Computed values

According to DFT-PBE, aluminum nitride (Fm-3m, cubic) has a polycrystalline Poisson's ratio ν (Hill average) of 0.157, an isotropic aggregate V_P of 11.52 km s⁻¹, a shear sound speed (polycrystalline) of 7.352 km s⁻¹ and a θ_D^el of 1182 K. Measurements on AlN (P63mc) find a Poisson's ratio of 0.24 (ceramic), a longitudinal speed of sound of 11 km/s and a transverse speed of sound of 6.27 km/s (ceramic, hot pressed, 1% porosity). Measurements on AlN (hexagonal, P63mc) find a Debye temperature of 950 K (from elastic constants, from polycrystalline elastic constants). According to DFT-PBE, NaCl-type lithium bromide (external pressure of 10 GPa) has a polycrystalline Poisson's ratio ν (Hill average) of 0.271, an isotropic aggregate V_P of 5.068 km s⁻¹, a shear sound speed (polycrystalline) of 2.841 km s⁻¹ and a θ_D^el of 369.3 K. Experiment gives LiBr (Fm-3m) at ambient pressure a Poisson's ratio of 0.267 (single crystal, 300 K) and a Debye temperature of 340 K (from measurements near half the Debye temperature). Experiment gives LiBr (NaCl structure, Fm-3m) at ambient pressure a transverse speed of sound of 2.072 km/s (polycrystal, derived from elastic constants and density, VRH average). Experiment gives LiBr (rock salt, Fm-3m) at ambient pressure a longitudinal speed of sound of 3.624 km/s (295 K, Hill average of single-crystal elastic constants, ultrasonic pulse). According to DFT-PBEsol, 3C-silicon carbide (F-43m, cubic) (ε_biax = +3% in the (110) plane) has a polycrystalline Poisson's ratio ν (Hill average) of 0.131, an isotropic aggregate V_P of 11.63 km s⁻¹, a shear sound speed (polycrystalline) of 7.577 km s⁻¹ and a θ_D^el of 1116 K. When unstrained SiC (3C, F-43m) is measured, the Debye temperature is 1200 K. When unstrained SiC (beta, F-43m) is measured, the Poisson's ratio is 0.16 (ceramic, sintered, about 93% dense). When unstrained SiC (cubic, F-43m) is measured, the longitudinal speed of sound is 11.2 km/s. When unstrained SiC (phase not stated) is measured, the transverse speed of sound is 7485 m/s (ceramic).